| compound | symmetry | case | measured | functional | atomic volume [Å³ per atom] |
|---|---|---|---|---|---|
| NbPd | P4/nmm, #129 | - | - | HISS | 16.3 |
| Mg3Au5 | P4/mmm | - | - | r2SCAN | 17.5 |
| C2InZnZr4 | Amm2, #38 | - | - | r2SCAN | 17.8 |
| InSb | R-3m, #166 | - | InSb (F-43m): volume = 33.85 Å³/atom (diffraction) | TM | 27.1 |
| O12P3TaZr | R3c, #161 | - | - | r2SCAN | 14.8 |
| Cu3MgNi2 | P6/mmm, #191 | - | - | HSE12s | 13.4 |
| Sr0.938Ni0.062O | Fm-3m, #225 | randomly substituted solid solution | - | r2SCAN | 17.0 |
| Ca3Ni4Si2 | C2/m, #12 | - | - | r2SCAN | 17.7 |
| C2H4F2O6Pb2S2 | C2/c | - | volume = 11.99 Å³/atom (100 K, diffraction) | r2SCAN+rVV10 | 11.9 |
| GaIn6Sb7 | R3, #146 | - | - | PBEsol | 33.7 |
| Al5BP6 | C2/m, #12 | - | - | SevenNet-0 (machine-learned potential) | 15.3 |
| Au2SrZr | P4/mmm, #123 | - | - | LDA | 22.2 |
| AsIn | - | - | volume = 27.79 Å³/atom (diffraction) | optB88-vdW | 29.3 |
| C2NbV | P4/mmm, #123 | SL with (m, n) = (1, 1) | - | LDA | 9.8 |
| BiGa5Ge2 | C2/m, #12 | - | - | r2SCAN | 25.9 |
| P2Se | P2_1/m, #11 | - | - | PET-MAD-S 1.6+D3(BJ) (machine-learned potential) | 20.9 |